| compound | space group | case | method | remark | result | experiment |
|---|---|---|---|---|---|---|
| cubic LuIr2 (110)/cubic Na2S (110) interface, coincidence cell 2 | - | - | r2SCAN+rVV10 | this method failed a lab check: work of separation | work of separation 1.47 J/m² | - |
| GdSi on O-terminated diamond(001) | - | - | r2SCAN meta-GGA | - | interface energy -3.61 J/m² | - |
| L10 CoPt | P4/mmm | -2% uniaxial strain along [001] | SevenNet-l3i5 (machine-learned potential) | - | lowest optical phonon at the zone centre (negative if imaginary) 140.9 cm⁻¹ | - |
| wadsleyite (Mg2SiO4) | - | - | GW (G0W0@PBEsol) | - | calculated smallest direct gap 7.534 eV | Mg2SiO4 (Pnma): optical gap = 8.4 eV (optical absorption and reflectivity) |
| orthorhombic Al2La2Ca | Cmmm | - | r2SCAN+SOC | - | density of states within about 0.2 eV of the Fermi level 1.218 states/eV per atom | - |
| cuprite (Cu2O) | - | Cu-site vacancy adjacent to a Cu-site vacancy | HSE06 hybrid DFT | the host may rearrange around v_Cu–v_Cu(-1) | binding energy (positive if they attract) (Fermi level at mid-gap) -0.40 eV | - |
| cubic MnCaCs2F6 | Fm-3m | - | r2SCAN+U | - | site moments (Mn) 4.30 μB | - |
| Sr8Ni | Fm-3m | - | r2SCAN meta-GGA | - | site moments (Ni) 0.17 μB | - |
| K3RbGe2As4 | Cm | +2% uniaxial strain along [100] | DFT (PBEsol) | - | calculated smallest direct gap 0.974 eV | - |
| BiMnNbO5 | P-1 | - | r2SCAN+U | - | electrons per atom (filled shells, Bi 6s) 1.7; band centre from the valence band top (filled shells, Bi 6s) -9.11 eV; electrons per atom (filled shells, Bi 6p) 1.4; band centre from the valence band top (filled shells, Bi 6p) -4.40 eV; electrons per atom (filled shells, Mn 3d) 5.1; band centre from the valence band top (filled shells, Mn 3d) -2.21 eV | - |
| HfTi2N3 | C2/m | - | DFT-LDA | - | density of states within about 0.4 eV of the Fermi level 0.394 states/eV per atom | - |
| monoclinic Sc6P5Se | C2/m | - | r2SCAN meta-GGA | - | volume 19.0 Å³/atom | - |
| orthorhombic MgB7 (010)/tetragonal CuGaSe2 (101) interface | - | - | r2SCAN+rVV10 | - | work of separation 1.83 J/m²; shortest distance across 2.02 Å; interface dipole -0.855 eV | - |
| K2SbCl3F2 | P212121 | - | r2SCAN meta-GGA | - | elastic constant (C11) 21.1 GPa; elastic constant (C12) 13.3 GPa; elastic constant (C13) 11.2 GPa; elastic constant (C22) 26.2 GPa; elastic constant (C23) 15.8 GPa; elastic constant (C33) 30.4 GPa | - |
| ScRhCuSi2 | I-4m2 | - | DFT (PBEsol) | - | volume 14.7 Å³/atom | - |
| monoclinic GeMoO5 | Cc | - | r2SCAN+rVV10 | - | calculated band gap 0.00 eV | - |
| tetragonal UCs2SeBr5 | I4mm | - | HSE06 hybrid DFT | - | calculated least direct gap 2.40 eV | - |
| hexagonal FeV3Nb2 | P63/mmc | - | r2SCAN meta-GGA | - | net moment 0.14 μB/atom | - |
| trigonal NpMnTlCl6 | P-31c | - | r2SCAN+U+rVV10 | - | volume 30.4 Å³/atom | - |
| hexagonal SnAgLa | P-6m2 | - | r2SCAN meta-GGA | - | resistivity times mean free path along worst axis 35.7 ×10⁻¹⁶ Ω m² | - |
| orthorhombic CuPd8Si2 | Immm | - | r2SCAN meta-GGA | - | mean interband ε2 from 800 to 2500 nm 48 | - |
| Ba4MgSn3O12 | Im-3m | - | r2SCAN meta-GGA | - | shear modulus 68.1 GPa; Young's modulus 174 GPa; Poisson ratio 0.28; density 6.56 g/cm³; hydrostatic bulk modulus 131 GPa; universal anisotropy index 0.01 | - |
| monoclinic Fe6Bi5CsO17 | C2 | - | r2SCAN+rVV10 | - | net moment 0.00 μB/atom | - |
| monoclinic CrFe4LaSr4O15 | Cm | - | r2SCAN+U | - | energy above hull 44 meV/atom; density 5.72 g/cm³ | - |